intermetallic Mo2PtAg (space group Pmm2) by PBEsol+DMFT → electronic specific heat coefficient 6.556 mJ/(mol K²)
intermetallic Hf2CrIn (space group P4/mmm), +0.8% [100] uniaxial strain by PBEsol+DMFT → electronic specific heat coefficient 7.628 mJ/(mol K²)
Sc7Sn3N2 (scandium tin nitride) (space group I4/mmm) by r²SCAN → convex hull distance ΔE_hull 15 meV/atom, atomisation energy per atom 5.18 eV atom⁻¹, density of states at the Fermi energy 0.52 per eV per atom, bare electronic specific heat coefficient γ 14.8 mJ/(mol K²), mass density 5.02 g/cm3, formation energy with SOC -1.214 eV atom⁻¹
Zr6Co16Ge7 (space group Fm-3m) by r²SCAN → Cv (T = 50 K) 119 J/(mol K), Cv (T = 100 K) 386 J/(mol K), Cv (T = 200 K) 603 J/(mol K), Cv (T = 298 K) 664 J/(mol K), Cv (T = 600 K) 708 J/(mol K), Cv (T = 1000 K) 719 J/(mol K)
monoclinic WO3 (space group P21/c) by a learned potential, harmonic, on a structure that the potential relaxed and DFT didn't → first phononic band gap edge ratio from a machine-learned interatomic potential (upper/lower, 1 when there is no gap) 1.29, zero-point vibrational energy (ZPVE) from a machine-learning interatomic potential 76.6 meV/atom, vibrational entropy at 298 K from a machine-learning potential 74.8 J/(mol K) [measured: standard entropy 75.9 J/(mol K) (298 K)]
Nb6PdAu (space group Pm-3) by r²SCAN → average linear CTE at room temperature 7.152 10⁻⁶/K, Grüneisen γ(300 K) 1.793, isobaric heat capacity Cp at room temperature 199.92 J/(mol K), entropy at 298.15 K 296.40 J/(mol K)
Fe12O13 (iron oxide) (space group P1) by r²SCAN+U → vibrational contribution to the entropy at 50 K 22 J/(mol K), vibrational contribution to the entropy at 100 K 112 J/(mol K), vibrational contribution to the entropy at 200 K 335 J/(mol K), vibrational contribution to the entropy at 298 K 522 J/(mol K), vibrational contribution to the entropy at 600 K 915 J/(mol K), vibrational contribution to the entropy at 1000 K 1225 J/(mol K)
Ca2Pd4Ge3Sb (space group P-4m2) by r²SCAN → convex hull distance ΔE_hull 59 meV/atom, atomisation energy per atom 4.17 eV atom⁻¹, density of states at the Fermi energy 0.44 per eV per atom, bare electronic specific heat coefficient γ 10.3 mJ/(mol K²), mass density 7.09 g/cm3, formation energy with SOC -0.690 eV atom⁻¹
Cu2ZnSnSe4 (space group I-42m) by GGA-PBEsol → lowest Γ-point phonon frequency excluding acoustic modes (imaginary reported as negative) 54.79 cm-1, average linear CTE at room temperature 7.423 10⁻⁶/K, Grüneisen γ(300 K) 0.848, isobaric heat capacity Cp at room temperature 191.44 J/(mol K), entropy at 298.15 K 306.88 J/(mol K) [measured: Cu2ZnSnSe4 (I-4): linear thermal expansion coefficient 11.3 10⁻⁶/K (300 to 773 K, high-temperature powder XRD)]
SiOxNy glass (N/(N+O) = 0.55) by r²SCAN+rVV10 (remark: a learned potential made the glass) → phonon entropy at room temperature 1.35 k_B per atom, zero-point energy 109 meV/atom
Ca2MnF6 (calcium manganese fluoride) (space group P-3m1) by r²SCAN+U, quasi-harmonic to first order, at constant pressure, with the electrons' part, if any → constant-pressure heat capacity Cp at room temperature calculated with r2SCAN+U 207.0 J/(mol K)
EuMn7O12 (europium manganese oxide) (space group Im-3) by r²SCAN+U → convex hull distance ΔE_hull 6 meV/atom, density of states at the Fermi energy 0.36 per eV per atom, bare electronic specific heat coefficient γ 17.0 mJ/(mol K²), mass density 5.87 g/cm3
W3TaRh2 (space group Fmm2) by PBEsol+DMFT → electronic specific heat coefficient 14.700 mJ/(mol K²)
AlB2-type TiB2 (space group P6/mmm) by PBEsol+DMFT → electronic specific heat coefficient 1.071 mJ/(mol K²) [measured: Sommerfeld coefficient 1.08 mJ/(mol K²)]
La2Ru2Sn2N (lanthanum ruthenium tin nitride) (space group C2/m) by r²SCAN → convex hull distance ΔE_hull 74 meV/atom, atomisation energy per atom 5.24 eV atom⁻¹, density of states at the Fermi energy 0.51 per eV per atom, bare electronic specific heat coefficient γ 8.47 mJ/(mol K²), mass density 7.96 g/cm3, formation energy with SOC -0.706 eV atom⁻¹
orthorhombic strontium stannate (SrSnO3) (space group Pnma) by r²SCAN → Cv (T = 50 K) 17.5 J/(mol K), Cv (T = 100 K) 48.0 J/(mol K), Cv (T = 200 K) 84.0 J/(mol K), Cv (T = 298 K) 101.0 J/(mol K), Cv (T = 600 K) 117.5 J/(mol K), Cv (T = 1000 K) 122.0 J/(mol K)
La2Rh3GaSi4 (lanthanum rhodium gallium silicide) (space group P-4m2) by r²SCAN → convex hull distance ΔE_hull 60 meV/atom, atomisation energy per atom 5.51 eV atom⁻¹, density of states at the Fermi energy 0.51 per eV per atom, bare electronic specific heat coefficient γ 12.1 mJ/(mol K²), mass density 7.13 g/cm3
intermetallic TaWMoRu (space group F-43m) by GGA-PBEsol → lowest Γ-point phonon frequency excluding acoustic modes (imaginary reported as negative) 123.8 cm-1, average linear CTE at room temperature 6.097 10⁻⁶/K, Grüneisen γ(300 K) 2.033, isobaric heat capacity Cp at room temperature 97.96 J/(mol K), entropy at 298.15 K 138.20 J/(mol K)
Pd6Au3Te (palladium gold telluride) (space group P2_1/m) by r²SCAN → convex hull distance ΔE_hull 3 meV/atom, atomisation energy per atom 3.89 eV atom⁻¹, density of states at the Fermi energy 0.40 per eV per atom, bare electronic specific heat coefficient γ 9.5 mJ/(mol K²), mass density 13.66 g/cm3, formation energy with SOC -0.173 eV atom⁻¹
L12 TaRh3 (space group Pm-3m), (111) surface, 4.4 Å film by PBEsol+DMFT → electronic specific heat coefficient 14.896 mJ/(mol K²)
Cu2AgAu4 (space group Pbam) by r²SCAN → convex hull distance ΔE_hull 78 meV/atom, atomisation energy per atom 3.46 eV atom⁻¹, density of states at the Fermi energy 0.30 per eV per atom, bare electronic specific heat coefficient γ 4.90 mJ/(mol K²), mass density 14.62 g/cm3, formation energy with SOC 0.015 eV atom⁻¹
intermetallic La3RhIn3Sn2 (space group P-62m) by r²SCAN → convex hull distance ΔE_hull 0.0 meV/atom, atomisation energy per atom 4.26 eV atom⁻¹, density of states at the Fermi energy 0.39 per eV per atom, bare electronic specific heat coefficient γ 8.28 mJ/(mol K²), mass density 7.57 g/cm3, formation energy with SOC -0.827 eV atom⁻¹
Ta2MoSi2C5 (space group P3m1) by PBEsol+DMFT → electronic specific heat coefficient 12.72 mJ/(mol K²)
intermetallic HfZrRu2 (space group Fm-3m) by r²SCAN, quasi-harmonic to first order, at constant pressure, with the electrons' part, if any → constant-pressure heat capacity Cp at room temperature computed with the r2SCAN functional 96.0 J/(mol K)
intermetallic ScRhIn2 (space group Cmcm) by r²SCAN → convex hull distance ΔE_hull 44 meV/atom, atomisation energy per atom 4.20 eV atom⁻¹, density of states at the Fermi energy 0.49 per eV per atom, bare electronic specific heat coefficient γ 4.64 mJ/(mol K²), mass density 7.76 g/cm3
intermetallic Ba2PdAg2 (space group C2/m) by r²SCAN → convex hull distance ΔE_hull 32 meV/atom, atomisation energy per atom 3.16 eV atom⁻¹, density of states at the Fermi energy 0.50 per eV per atom, bare electronic specific heat coefficient γ 5.90 mJ/(mol K²), mass density 6.37 g/cm3
intermetallic Rh2Al9 (space group P2_1/c) by r²SCAN → convex hull distance ΔE_hull 0.0 meV/atom, atomisation energy per atom 4.45 eV atom⁻¹, density of states at the Fermi energy 0.20 per eV per atom, bare electronic specific heat coefficient γ 5.2 mJ/(mol K²), mass density 4.25 g/cm3
HfNH (space group F-43m) by r²SCAN → lowest Γ-point phonon frequency excluding acoustic modes (imaginary reported as negative) 388.5 cm-1, average linear CTE at room temperature 5.695 10⁻⁶/K, Grüneisen γ(300 K) 1.642, isobaric heat capacity Cp at room temperature 42.18 J/(mol K), entropy at 298.15 K 45.63 J/(mol K)
intermetallic La2AgZn3Sn4 (space group P-4m2) by r²SCAN → convex hull distance ΔE_hull 38 meV/atom, atomisation energy per atom 3.27 eV atom⁻¹, density of states at the Fermi energy 0.25 per eV per atom, bare electronic specific heat coefficient γ 6.0 mJ/(mol K²), mass density 7.37 g/cm3, formation energy with SOC -0.454 eV atom⁻¹
NiPd4Se (nickel palladium selenide) (space group C2/m) by PBEsol+DMFT → electronic specific heat coefficient 21.720 mJ/(mol K²)
La2Pt4Al3Si (lanthanum platinum aluminum silicide) (space group P-4m2) by r²SCAN → convex hull distance ΔE_hull 14 meV/atom, atomisation energy per atom 5.79 eV atom⁻¹, density of states at the Fermi energy 0.54 per eV per atom, bare electronic specific heat coefficient γ 12.7 mJ/(mol K²), mass density 10.11 g/cm3, formation energy with SOC -1.177 eV atom⁻¹
intermetallic InSn3 (space group I4/mmm) by r²SCAN → convex hull distance ΔE_hull 171 meV/atom, atomisation energy per atom 2.87 eV atom⁻¹, density of states at the Fermi energy 0.42 per eV per atom, bare electronic specific heat coefficient γ 3.96 mJ/(mol K²), mass density 7.23 g/cm3, formation energy with SOC 0.176 eV atom⁻¹